Within PBEsol, quasi-harmonic to first order, at constant pressure, ZrOsSb in No. 216 is found to have a Cp at room temperature (PBEsol) of 75.3 J/(mol K).
NaLaS2 in No. 166 was studied in PET-OMAD-S (machine-learned potential), where its lowest optical-branch frequency at the BZ center (negative for an imaginary mode) equals 96.02 cm^-1, its mean coefficient of linear thermal expansion at room temperature equals -0.953 10⁻⁶/K, its Grüneisen constant γ at room temperature equals -0.115, its constant-pressure heat capacity at room temperature equals 95.28 J/(mol K) and its S at 298.15 K equals 147.16 J/(mol K).
CaPb3S4 in No. 221 was studied in PET-OMAD-S (machine-learned potential), where its mean coefficient of linear thermal expansion at room temperature equals 18.90 10⁻⁶/K, its Grüneisen constant γ at room temperature equals 1.941, its constant-pressure heat capacity at room temperature equals 198.48 J/(mol K) and its S at 298.15 K equals 331.44 J/(mol K).
Be2C in Fm-3m was studied in r2SCAN+rVV10, harmonic, at constant volume, where its constant-volume heat capacity at 298 K (r2SCAN, harmonic approximation) equals 37.5 J/(mol K). In experiments on it, the heat capacity is 41.97 J/(mol K) (ceramic, 302 to 372 K, 2-12 wt% impurities or additions, over 90% dense).
Within r2SCAN, harmonic, LiScSn2 in P4/mmm (element: Sn) is found to have an edge wavenumber ratio ν_high/ν_low for the first gap in the r2SCAN lattice vibration spectrum (1 in the absence of a gap) of 1.11, a ZPVE (r²SCAN) of 29.4 meV atom⁻¹, an entropy of lattice vibrations at 298 K at the r2SCAN level of 143.6 J/(mol K), an average vibrational frequency of Sn (r2SCAN) of 99 cm^-1, a mean force constant of Sn (r2SCAN) of 77 N/m and an RMS displacement of Sn along one axis at 0 K (r2SCAN) of 0.0404 Å.
Within harmonic phonons (r2SCAN+U, with PBEsol+U's Born charges), Li2Ni2TiO5 in No. 2 is found to have a lattice vibrational entropy at 298 K from r²SCAN+U harmonic phonons of 169 J/(mol K), a minimum phonon frequency over cell-doubling q-points calculated with r2SCAN+U (negative values indicate imaginary modes) of 79 cm^-1, a first phononic bandgap edge ratio f_upper/f_lower from r2SCAN+U (1 when there is no gap) of 1, a r2SCAN+U wavenumber of the highest optical mode at Γ excluding the non-analytical term of 658 cm^-1, a largest imaginary phonon frequency (r2SCAN+U, reported as negative, 0 if none) of 0 cm^-1 and a r2SCAN+U frequency of the lowest zone-center optical mode (imaginary reported as negative) of 153 cm^-1.
Ba2Bi3 in No. 71 was studied in r2SCAN+rVV10, quasi-harmonic to first order, at constant pressure, with the electrons' part, if any, where its r2SCAN isobaric heat capacity at room temperature equals 130.0 J/(mol K).
Within PET-OMAD-S (machine-learned potential), AgAlTe2 in I-42d is found to have a lowest optical-branch frequency at the BZ center (negative for an imaginary mode) of 29.63 cm^-1, a mean coefficient of linear thermal expansion at room temperature of 5.726 10⁻⁶/K, a Grüneisen constant γ at room temperature of 0.624, a constant-pressure heat capacity at room temperature of 94.72 J/(mol K) and a S at 298.15 K of 167.44 J/(mol K).
LiRhSe2 in R3m was studied in PBEsol, harmonic, where its PBEsol first phonon gap edge ratio (upper/lower, 1 if gapless) equals 1.1, its ZPE (PBEsol) equals 37.7 meV atom⁻¹, its phonon entropy at 298 K calculated with the PBEsol functional equals 116.0 J/(mol K) and its PBEsol harmonic phonon heat capacity CV at 298 K equals 91.2 J/(mol K).
Within DFT (PBEsol), alpha-LiIO3 is found to have a lowest optical-branch frequency at the BZ center (negative for an imaginary mode) of 111.6 cm^-1, a mean coefficient of linear thermal expansion at room temperature of 29.01 10⁻⁶/K, an in-plane (⊥ c) coefficient of linear thermal expansion at room temperature of 21.66 10⁻⁶/K, a linear thermal expansivity along c at room temperature of 43.70 10⁻⁶/K, a Grüneisen constant γ at room temperature of 1.300 and a constant-pressure heat capacity at room temperature of 100.35 J/(mol K). In experiments on it, the linear thermal expansion coefficient is 48 10⁻⁶/K (single crystal, along c), the linear thermal expansion coefficient is 28 10⁻⁶/K (in the basal plane, 298 K), the linear thermal expansion coefficient is 48 10⁻⁶/K (along c, 298 K) and the heat capacity is 106 J/(mol K) (hexagonal).
Within r2SCAN, harmonic, at constant volume, layered α-LiAlO2 (element: Li) is found to have a constant-volume heat capacity at 298 K (r2SCAN, harmonic approximation) of 67.2 J/(mol K). When it is measured, the heat capacity is 67.83 J/(mol K) (α, 298.15 K).
D019 Ti3Al (under 3 GPa) was studied in PET-OMAD-S (machine-learned potential), where its S at 298.15 K equals 101.04 J/(mol K).
Within self-consistent phonons (a learned potential corrected by r2SCAN+rVV10, on DFT's structure as the potential relaxed it when warm), AgI in No. 225 (temperature: 300) is found to have a lattice vibrational entropy at room temperature (SCPH, ML force field corrected to r2SCAN) of 110.0 J/(mol K) and a dynamical stabilization temperature (SCPH, r2SCAN-corrected potential) of 0.0 K. Experimentally, AgI (phase not stated) has a standard entropy of 115 J/(mol K) (298 K).
UO2Cl2 in No. 12 was studied in PBEsol, harmonic, where its PBEsol first phonon gap edge ratio (upper/lower, 1 if gapless) equals 1.26, its ZPE (PBEsol) equals 47.2 meV atom⁻¹, its phonon entropy at 298 K calculated with the PBEsol functional equals 170.0 J/(mol K) and its PBEsol harmonic phonon heat capacity CV at 298 K equals 106.0 J/(mol K). In the lab, UO2Cl2 (Pnma) shows a heat capacity of 25.8 cal/(mol K) (298 K). In the lab, UO2Cl2 (orthorhombic, Pnma) shows a standard entropy of 150.6 J/(mol K) (298 K).
BeAu in No. 221 was studied in PET-OMAD-S (machine-learned potential), where its mean coefficient of linear thermal expansion at room temperature equals 17.81 10⁻⁶/K, its Grüneisen constant γ at room temperature equals 2.746, its constant-pressure heat capacity at room temperature equals 47.16 J/(mol K) and its S at 298.15 K equals 70.44 J/(mol K).
Within self-consistent phonons (a learned potential corrected by PBEsol, on DFT's structure as the potential relaxed it when warm), tetragonal KN3 in No. 140 (temperature: 300) is found to have a S_vib(300 K) from SCPH with a PBEsol-corrected MLIP of 104.0 J/(mol K) and a lowest dynamically stable temperature from SCPH with a PBEsol-corrected potential of 0.0 K. When it is measured, the standard entropy is 86 J/(mol K) (tetragonal).